DFT results

formula & space group & system & lab value & theory & remark & calculated band gap [eV] \\
\hline
MgZn3Se3Te & P3m1 & +0.5% biaxial strain in the (11-20) plane & - & DD-r2SCANH & - & 1.91 \\
InRhSbO$_6$ & P$\bar{3}$1c & - & - & DFT-r2SCAN & - & 0.00 \\
CN$_2$OS$_2$ & P2$_1$2$_1$2$_1$ & - & - & DD-r2SCANH & - & 4.75 \\
TiReFe$_4$ & F$\bar{4}$3m & fixed TiMnFe$_4$ cell & - & DFT-PBEsol & - & 0.00 \\
Rb$_2$Ti$_2$O$_5$ & C2/m & - & - & DFT-HSE06 & - & 5.15 \\
Ba$_2$Cu$_6$P$_3$ & P$\bar{6}$2m & (10$\bar{1}$0) slab, 6.7 Å thick film & - & DFT-HSE06 & - & 0.00 \\
CaPb$_2$Te$_3$ & Immm & -0.5% [010] uniaxial strain & - & PBE0 & - & 2.27 \\
PdNi$_2$Al & P4/mmm & - & - & HSE03 & - & 0.00 \\
rock-salt SrS & Fm-3m & - & band gap = 4.1 eV & DFT-PBE & - & 2.52 \\
Ge2SeS & R3m & - & Ge2SeS (alloy, Pnma): band gap = 1.28 eV (optical absorption) & DFT-HSE06 & - & 0.43 \\
C$_{10}$H$_{10}$F$_4$N$_3$NbO & Cc & - & - & DFT-HSE06 & - & 3.57 \\
BeCd$_2$STe$_2$ & P6$_3$mc & fixed BeZn$_2$STe$_2$ cell & - & DFT-HSE06 & - & 1.44 \\
β-CuI & P$\bar{3}$m1 & - & CuI (F-43m): band gap = 3.1 eV (approximate value) & DFT-HSE06 & - & 2.95 \\
WCu$_7$ & Fm$\bar{3}$m & fixed WCo$_7$ cell & - & DFT-PBEsol & - & 0.00 \\
Zr$_3$Ta$_8$C$_7$ & C2/m & - & - & DFT-r2SCAN & - & 0.00 \\
Y$_2$O$_2$(CO$_3$) & Cmcm & - & - & DFT-HSE06 & - & 6.03 \\
MgZr$_3$N & Pmmm & -2.4% [100] uniaxial strain & - & DFT-HSE06 & - & 0.00 \\
CrZrSnO6 & P42nm & - & - & DFT-HSE06 & - & 2.21 \\
TlPuCl$_5$ & C2/c & - & - & DFT-HSE06 & - & 2.20 \\
SrMgO$_4$ & C2 & - & - & RS-DDH & - & 6.02 \\
Ir$_3$Ni$_3$Ge$_2$Si & P$\bar{6}$2m & - & - & DFT-HSE06 & - & 0.00 \\
Zn2TeS & R3m & - & ZnS0.5Te0.5 (alloy): band gap = 2.36 eV & DFT-HSE06 & - & 1.29 \\
LaInTe$_2$ & R3m & - & - & HSEsol & - & 0.55 \\
CaNiCo$_2$O$_6$ & Pnma & - & - & DFT-HSE06 & - & 1.75 \\
Ca$_3$Co$_2$Si$_4$O$_{14}$ & Cm & - & - & DFT-HSE06 & - & 3.34 \\
Nb$_6$Cu$_7$ & R$\bar{3}$m & - & - & DFT-HSE06 & - & 0.00 \\
Ru2Ni & I4/mmm & - & - & SOGGA & - & 0.00 \\
Al$_7$PAs$_2$Sb$_4$ & R3m & P = 6 GPa & - & DFT-PBEsol & - & 0.31 \\
LaOs$_4$B$_4$ & P4$_2$/n & - & - & DFT-r2SCAN & - & 0.00 \\
ZrNb$_3$C$_3$ & R3m & P = 4.5 GPa & - & HSE03 & - & 0.00 \\
SmYbSe$_3$ & Cmcm & - & - & r2SCAN+rVV10 & 4f levels left out & 0.00 \\
Rb2InBiBr6 & Fm-3m & constrained to the Rb2InBiI6 lattice & - & DFT-HSE06 & - & 2.47 \\